G₀W₀@HSE06 predicts that cubic perovskite CsSnCl3 (on the r2SCAN+rVV10 structure) has a computed direct gap Eg^dir of 2.05 eV. Experiment gives it a band gap of 2.83 eV (cubic perovskite, powder, 300 K, UV-visible diffuse reflectance).
DFT (r2SCAN) gives A-site-ordered spinel CuInCr4S8 a one-dimensional r.m.s. amplitude of vibration of copper atoms at 0 K of 0.049 Å, a one-dimensional r.m.s. amplitude of vibration of indium atoms at 0 K of 0.037 Å, a one-dimensional r.m.s. amplitude of vibration of chromium atoms at 0 K of 0.042 Å and a one-dimensional r.m.s. amplitude of vibration of sulfur atoms at 0 K of 0.047 Å.
DFT (r2SCAN) gives SrIr3Zn2 [P6/mmm, hexagonal] an interband part of Im ε(ω) at a photon energy of 3 eV of 7.3 and an interband part of Im ε(ω) at a photon energy of 5 eV of 4.5.
DFT (r2SCAN) predicts that Y3Mg2RhIr2Sn [Amm2, orthorhombic] has an electric field gradient (EFG) Vzz at magnesium nuclei of -0.69 ×10²¹ V/m², a Mg-site field-gradient asymmetry parameter of 0.18, an abs(CQ) for Mg of 3.30 MHz, a highest NQR transition frequency for Mg of 0.985 MHz and an electric field gradient (EFG) Vzz at rhodium nuclei of -5.42 ×10²¹ V/m².
DFT-PBEsol gives AlTi4N3 [P63/mmc] an enthalpy of formation of -1.6 eV/atom.
r2SCAN+U predicts that Rb3NiF7 [P4/mbm, tetragonal] has a hole effective mass in the ab plane of 4.2 m₀ and a mh* along c of 10 m₀.
DFT (r2SCAN) predicts that Nd2Ni2Al [Immm, orthorhombic] has a neodymium 5d occupation number per atom of 2.3, an EF-referenced center of mass of the occupied Nd 5d partial DOS of -2.06 eV, a nickel 3d occupation number per atom of 8.9, an EF-referenced center of mass of the occupied Ni 3d partial DOS of -1.85 eV, an aluminum 3p occupation number per atom of 2.3 and an EF-referenced center of mass of the occupied Al 3p partial DOS of -2.29 eV.
DFT (r2SCAN) predicts that a-SiYLaOx (Si:Y:La = 77:17:6) (remark: a learned potential made the glass) has a zero-frequency dielectric constant of 7.111.
DFT (r2SCAN) predicts that Nb3Au2 [I4/mmm, tetragonal] has a N(EF) with SOC of 0.59 per eV per atom.
DFT (r2SCAN) gives the (111) surface of L12 ScPd3 [Pm-3m] (ending in ScPd3 over ScPd3) an isotropic surface stress f (tensile positive) of 1.2 N/m.
vdW-DF2 predicts that Y2PtP [Amm2, orthorhombic] has an enthalpy of formation of -1.4 eV/atom.
DFT (r2SCAN) gives a film with its surfaces parallel to the (110) planes of CaMgY2 (about 8 Å thick (on the ordered crystal's own axes), with Na for the outermost Ca) a workfunction of 3.2 eV.
DFT (r2SCAN) gives Y7ScO12 [C2/c] an energy separation between the two highest valence bands of 0.00 eV.
hybrid DFT (HSE06) gives SnS2 [Fd-3m, cubic] (at 3 GPa) a computed minimum vertical band gap of 2.219 eV and a mh* (harmonic average over directions) of 0.725 m₀. Experiment gives SnS2 (CdI2 type (C6), P-3m1) at ambient pressure a smallest direct gap of 2.88 eV (direct transition, optical absorption).
r2SCAN with the coupling to phonons gives Ba9O8 [I4/mmm, tetragonal] (spin-orbit: if heavy) a Sommerfeld coefficient γ (r2SCAN, SOC-corrected where applicable) of 9.67 mJ/(mol K²).
r2SCAN + SOC gives conduction electrons in Ca2SeS [R-3m, rhombohedral] a Seebeck coefficient at 600 K and a carrier concentration of 1e+18 cm⁻³ of -590 uV/K, a Seebeck coefficient at 600 K and a carrier concentration of 1e+19 cm⁻³ of -392 uV/K, a Seebeck coefficient at 600 K and a carrier concentration of 1e+20 cm⁻³ of -203 uV/K and a Seebeck coefficient at 600 K and a carrier concentration of 1e+21 cm⁻³ of -65 uV/K.
hybrid DFT (HSE06) gives SrCa3Zn [Cm, monoclinic] an average DOS within approximately ±0.4 eV of the Fermi level of 0.858 states/eV per atom.
DFT (r2SCAN) gives CuMnSbS4 [Imma, orthorhombic] an average on-site IFC (Cu) of 62 N/m, an average on-site IFC (Mn) of 102 N/m, an average on-site IFC (Sb) of 147 N/m and an average on-site IFC (S) of 103 N/m.
revPBE0 predicts that Ag2CdZn3Ga2S8 [P1] (at 6 GPa) has a computed band gap of 3.7 eV.
DFT (r2SCAN) gives Ba2RuPtGa6 [R-3m, rhombohedral] a bulk modulus K of 78 GPa.
DFT (r2SCAN) predicts that LiCaMgSiN3 [C2/m] (at 600 K) has a κ_lat of 3.2 W m⁻¹ K⁻¹, an isotope-pure lattice thermal conductivity (LTC) of 3.2 W m⁻¹ K⁻¹, a κph with boundary scattering for 100 nm grains of 2.9 W m⁻¹ K⁻¹, a thermal diffusivity of the lattice of 0.99 mm²/s, a volumetric heat capacity at constant volume of 3.22 MJ/(m³ K) and an anharmonic phonon linewidth as a percentage of phonon frequency (weighted by heat capacity) of 5.1.
hybrid DFT (HSE06) predicts that Ca2GaSi [Amm2, orthorhombic] has an average DOS within approximately ±0.2 eV of the Fermi level of 0.224 states/eV per atom and a ⟨vF⟩ of 5.721 10⁵ m/s.
r2SCAN+rVV10 predicts that tetragonal MgH2(100) with an orthorhombic RuB2(100) overlayer, coincidence cell 2 has a d_min (film–substrate) of 1.22 Å and an interface dipole potential step ΔV of 1.24 eV.
r2SCAN+rVV10 predicts that TiCuBi [Pmma, orthorhombic] has a mean interband ε″ (800–2500 nm) of 24.